DFT results

* yttrium bismuth telluride YBiTe3 (space group R3m, no. 160), at a temperature of 300 K: r2SCAN+rVV10 lattice contribution to the thermal conductivity parallel to a 2.9 W m⁻¹ K⁻¹, b-axis lattice thermal conductivity 2.9 W m⁻¹ K⁻¹, lattice part of the thermal conductivity along c 0.94 W m⁻¹ K⁻¹
* amorphous B0.5N0.5:H (10 at.% H, 2.559 g/cc): r2SCAN+rVV10 (remark: a learned potential made the glass) harmonic cV at 500 K 1.39 J/g·K, harmonic cV at 600 K 1.56 J/g·K
* TaNiTe5 (space group Cmcm): r2SCAN+rVV10 first-neighbor distance r(Ni–Te) 2.56 Å, first-neighbor distance r(Ta–Te) 2.82 Å
* K2NaScF6 (space group I4/m): r²SCAN electric field gradient Vzz at K -1.20 ×10²¹ V/m², η of the EFG at K 0.00, K quadrupolar coupling constant CQ (absolute value) 1.74 MHz, frequency of the uppermost K NQR line 0.872 MHz, electric field gradient Vzz at Na 0.09 ×10²¹ V/m², η of the EFG at Na 0.00
* Ca2Ra2P2O (space group I4/mmm, no. 139): r2SCAN+rVV10 hole eff. mass (ab plane) 0.32 m₀, hole effective mass along c 1.6 m₀
* intermetallic MoRu2 (space group C2/m, no. 12): OFR2 crystal density 11.74 g/cm^3, DOS(EF) 0.79 per eV per atom
* intermetallic Nb4CoNi (space group P4/mcc, no. 124): r²SCAN C11 306 GPa, C12 168 GPa, C13 142 GPa, C33 333 GPa, C44 65.5 GPa, C66 29.0 GPa
* barium calcium lanthanum fluoride BaCaLaF7 (space group P21/c, no. 14), spin polarization neglected: r2SCAN+U volume per atom 15 Å³/atom
* gadolinium indium bromide GdInBr6 (space group C2, no. 5): r2SCAN+rVV10 theoretical Eg 3.0 eV
* niobium molybdenum carbide NbMoC (space group Fdd2, no. 43): r2SCAN+DMFT at 600 K with a fixed double counting, paramagnetic DMFT-calculated electronic gap of the paramagnet 0.0 eV, DFT+DMFT mass enhancement factor 1.10, linear specific-heat coefficient γ (DMFT, per f.u.) 3.4 mJ/(mol K²), largest DMFT instantaneous local moment m_inst along the spin quantisation axis 1.75 μB, maximum single-axis long-lived local moment of the paramagnetic phase from DMFT 0.10 μB
* AgNd3SiS7 (space group P63, no. 173), at a temperature of 300 K: r²SCAN cutoff frequency for 50% of the phonon heat transport in 100 nm grains 50 1/cm, cutoff frequency for 90% of the phonon heat transport in 100 nm grains 104 1/cm
* intermetallic Y3Al (space group Pm-3m, no. 221): r²SCAN density of electronic states g(E) within roughly 0.2 eV on either side of the Fermi level 1.170 states/eV per atom, mean Fermi speed 3.154 10⁵ m/s, ħω_p (directional average) 3.805 eV, ρ0λ averaged over transport directions 13.00 10⁻¹⁶ Ω m²
* potassium tungsten fluoride K2WF6 (space group P42/mnm, no. 136): r2SCAN+U ΔEf -2.9 eV/atom
* terbium indium tin chloride TbInSnCl6 (space group P312, no. 149): r2SCAN+rVV10 electron band mass 1.70 m₀
* iron platinum nitride Fe7PtN2 (space group Fm-3m, no. 225): r²SCAN bulk modulus B 210 GPa
* orthorhombic LaFeO3 (space group Pnma): r2SCAN+U bulk modulus B 176 GPa; vs lab value: bulk modulus 170 GPa (powder, 290 K, high-pressure neutron diffraction to 5.5 GPa)
* MoTeSe (space group P-6m2, no. 187): r2SCAN+rVV10 dE_g/dP 46.9 meV/GPa, theoretical volumetric deformation potential of the energy gap -1.72 eV, theoretical direct band gap deformation potential ∂Eg,dir/∂ln V -1.72 eV, hydrostatic bulk modulus 36.6 GPa
* Na3SmMn3O15As3 (space group P63/m, no. 176): r2SCAN+U crystal density 4.39 g/cm^3
* sodium manganese hafnium sulfide NaMnHfS4 (space group Cm, no. 8): r²SCAN Fermi-level density of states 0.18 per eV per atom
* NaPu2Br6 (space group R3): r2SCAN+rVV10 hull distance 48 meV/atom, E_coh per atom 3.79 eV/atom, crystal density 5.32 g/cm^3, E_form (SOC) -1.804 eV/atom
* tantalum molybdenum nitride TaMoN (space group P4/nmm, no. 129): r2SCAN with spin–orbit coupling (remark: The undoped crystal's own electrons and holes change the coefficient by 10 μV/K or more up to 10²¹ per cm³ at 300 K, up to 10²¹ at 600 K and up to 10²¹ at 900 K, and the second set's often at heavier doping and lower temperature too. Those values hang on the overlap, and on giving electrons and holes the same relaxation time. r2SCAN can close a real gap. HSE06 gives these bands no gap) Seebeck coefficient S (undoped, DOS scattering, 300 K) 8 μV K⁻¹, Seebeck coefficient S (undoped, DOS scattering, 600 K) 16 μV K⁻¹, Seebeck coefficient S (undoped, DOS scattering, 900 K) 19 μV K⁻¹
* cesium iron molybdenum oxide CsFeMoO5 (space group P3121, no. 152): HSE06 theoretical smallest direct band-gap energy Eg,dir 4.24 eV
* sodium barium strontium antimonide Na3BaSr2Sb3 (space group Amm2, no. 38): r2SCAN+rVV10 bulk modulus B 32 GPa
* intermetallic NbAu (space group Cmme, no. 67): r²SCAN bulk modulus B 166 GPa